First-principles data

When a freestanding sheet of β-GaSe (space group P63/mmc, no. 194) (thickness of 2 layers) is calculated with PBE+D3, the surface ionization energy is 5.46 eV. As measured, GaSe (P-6m2) has a surface ionisation energy of 5.4 eV (ultraviolet photoemission in ultrahigh vacuum).

We ran r2SCAN meta-GGA on MAX-phase GaTi2C and found that its calculated band gap Eg is 0.00 eV.

We ran r2SCAN+rVV10 on SrRaAt4 (space group Pm, no. 6) and found that its mass density is 6.42 g cm⁻³ and its E_hull (compound itself excluded from the hull) is 39 meV per atom.

When AlLaGe (space group P4/nmm, no. 129) is calculated with LAK, the D(E) averaged from about 0.2 eV below to about 0.2 eV above EF is 0.534 states/eV per atom.

When ZnSiN2 (space group P3m1, no. 156) (-1% equibiaxial strain in (10-10)) is calculated with GLLB-SC, the calculated band gap Eg is 1.97 eV.

We ran GGA-PBE on LaLiSiS4 (space group Ama2, no. 40) and found that its calculated lowest direct bandgap is 2.47 eV. When it is measured, the band gap is 3.71 eV.

We ran GGA-PBEsol on rock-salt SrTe (space group Fm-3m, no. 225) and found that its directionally averaged hole effective mass (harmonic mean) is 0.323 m_0.

When Gd2LiRbS4 (space group Cmcm, no. 63) is calculated with r2SCAN+rVV10, the mass density is 4.59 g cm⁻³, the E_hull (compound itself excluded from the hull) is -3 meV per atom and the cohesive energy (E_coh) is 5.03 eV/atom.

We ran r2SCAN meta-GGA on NiRhZnAl (space group R3m) and found that its highest magnetic moment on any atom is 0.12 Bohr magnetons, its saturation magnetisation μ_0M_s is 0.03 T, its magnitude of the spin polarisation of the Fermi-level density of states is 26 % and its E(lowest non-FM order) − E(FM) is 1 meV per magnetic atom.

When Se in 4 µm thick Si doped to 1 × 10¹⁵ cm⁻³ is calculated with VASP (PBE, one k-point), the first level above the valence band edge is 0.368 eV, the depth of the last level below the conduction band edge is 0.452 eV and the log10(J_dark) is -16.7 A/cm².

When CaAlO(BO3) (space group Ccc2) is calculated with r2SCAN meta-GGA, the mass density is 2.61 g cm⁻³, the E_hull (compound itself excluded from the hull) is 10 meV per atom and the cohesive energy (E_coh) is 6.46 eV/atom.

We ran SCAN on ZnBeS2 (space group P-4m2, no. 115) (under uniaxial strain of -1.2% in the [001] direction) (remark: doubtful) and found that its electron band mass is 0.40 m_0.

We ran r2SCAN meta-GGA on TlNO2 (space group C2/c, no. 15) and found that its net magnetization is 0.00 Bohr magnetons per atom.

When AlTi3C (space group Pm-3m, no. 221) is calculated with GGA-PBEsol, the lowest Γ-point phonon frequency excluding acoustic modes (imaginary reported as negative) is 227.1 1/cm.

We ran r2SCAN meta-GGA on Be (space group P63/mmc) (-2.4% uniaxial strain along [0001]) (remark: doubtful) and found that its phonon-limited basal-plane resistivity at 300 K is 2.768 uOhm cm. Measurements on unstrained Be (P63/mmc) find a resistivity of 3.21 μΩ cm (in the basal plane, 293 K, critical evaluation of published data).

We ran r2SCAN meta-GGA on Na3Pt2B (space group P4/mbm) and found that its solar absorption efficiency of a flat surface is 53 %, its localized surface plasmon resonance quality factor −ε1/ε2 at 633 nm is 0.33, its reflectance at 633 nm is 38 %, its visible light transmittance of a film 10 nm thick is 69 %, its reflectance difference between polarizations at 633 nm is 22 points and its second-largest principal plasma energy ħω_p as a fraction of the largest is 1.

We ran GGA-PBE on InAlSb2 (space group P3m1) and found that its calculated band gap Eg is 0.18 eV.

We ran a calculation of effective masses (r2SCAN on HSE06's structure, without spin-orbit coupling) on LuKO2 (space group R-3m, no. 166) and found that its r2SCAN-calculated average mh* is 1.69 m_0, its electron DOS mass is 1.25 m_0, its electron effective mass in the lightest direction is 0.58 m_0, its electron effective mass in the heaviest direction is 0.61 m_0, its splitting between the lowest and next conduction bands at the conduction band minimum is 2.13 eV and its density of states effective mass of holes mdh is 3.53 m_0.

When GaCoLi2O4 (space group P63mc, no. 186) is calculated with r2SCAN+U, the ⁷Li QCC is 0.287 MHz.

We ran r2SCAN meta-GGA on In2MgSe4 (space group R-3m, no. 166) and found that its electron band mass is 0.16 m_0.

We ran r2SCAN meta-GGA on KH2AsO4 (space group Fdd2, no. 43) and found that its volume per atom is 13.1 Å³ per atom.

We ran GGA-PBEsol on HfBi2NiO6 (space group R3, no. 146) and found that its calculated band gap Eg is 1.31 eV.

We ran r2SCAN+rVV10 on Hg5SbTe4 (space group I-4m2, no. 119) and found that its net magnetization is 0.00 Bohr magnetons per atom.

When a freestanding sheet of BiSbTe3 (space group R3m, no. 160) (thickness of 3 layers) is calculated with PET-MAD-S 1.6+D3(BJ) (machine-learned potential), the energy of cleavage is 0.36 J m⁻².

When NaCaScF6 (space group C2/c) is calculated with r2SCAN meta-GGA, the net magnetization is 0.00 Bohr magnetons per atom.

When Pd4Ba2Sb2Se (space group P-3m1, no. 164) is calculated with r2SCAN meta-GGA, the formation energy is -1.04 eV/atom.

We ran r2SCAN meta-GGA on U2BN (space group R-3m, no. 166) and found that its volume per atom is 14.2 Å³ per atom.

We ran HSE06 hybrid DFT on HgNa2O2 (space group I4/mmm, no. 139) and found that its calculated lowest direct bandgap is 3.15 eV, its mass density is 5.92 g cm⁻³ and its E_hull (compound itself excluded from the hull) is -134 meV per atom.

When Sc2EuGe2 (space group I4/mmm, no. 139) is calculated with GGA-PBE, the highest magnetic moment on any atom is 6.75 Bohr magnetons, the saturation magnetisation μ_0M_s is 0.66 T, the magnitude of the spin polarisation of the Fermi-level density of states is 27 % and the E(lowest non-FM order) − E(FM) is 1 meV per magnetic atom.

When TiLaSbO6 (space group P312, no. 149) is calculated with HSE06 hybrid DFT, the calculated lowest direct bandgap is 4.83 eV.

We ran r2SCAN+rVV10 on Tl3PdBr5 (space group Immm) and found that its mass density is 6.38 g cm⁻³ and its cohesive energy (E_coh) is 2.82 eV/atom.

We ran VASP (PBEsol) on aluminum-doped 4H-SiC with a doping concentration of 10^20.2 cm⁻³, annealed at 1200 °C after growth at 2000 °C, an anion share of 0.5 and a hydrogen pressure of 10^−1 bar (remark: hydrogen from H2 or its compound with the anion, whichever gives it the lower chemical potential) and found that its log₁₀(p/cm⁻³) is 19.77, its log10 of the compensating charge density in cm⁻³ is 16.68, its common logarithm of the solubility per cubic centimeter is 20.45 and its chemical potential excess over saturation is -0.255 eV.